Formula, Space group, System, Method, Result, experimental value
NaCl, -, at 6 GPa, DFT-PBEsol, mean linear thermal expansion coefficient at 300 K 18.14 10⁻⁶/K; mean Grüneisen parameter at 300 K 1.392; heat capacity at constant pressure at 300 K 47.42 J/(mol K); entropy at 298.15 K 60.46 J/(mol K), "NaCl (Fm-3m) at ambient pressure: linear thermal expansion coefficient = 40 10⁻⁶/K (300 K), Grüneisen parameter = 1.56 (295 K, quoted experimental value), heat capacity = 12 cal/(mol K) (298 K); NaCl (halite, Fm-3m) at ambient pressure: standard entropy = 72.5 J/(mol K) (298 K)"
Mg5BaSb4, I-4m2, element: Ba, "PBEsol, harmonic", ratio of the lowest phonon gap's upper edge to its lower (1 if there is no gap) by PBEsol 1.18; zero-point energy by PBEsol 27.5 meV per atom; vibrational entropy at 298 K by PBEsol 392 J/(mol K); mean frequency of Ba's vibrations by PBEsol 53 cm⁻¹; mean force constant of Ba by PBEsol 26 N/m; root-mean-square displacement of Ba along one axis at 0 K by PBEsol 0.0507 Å, -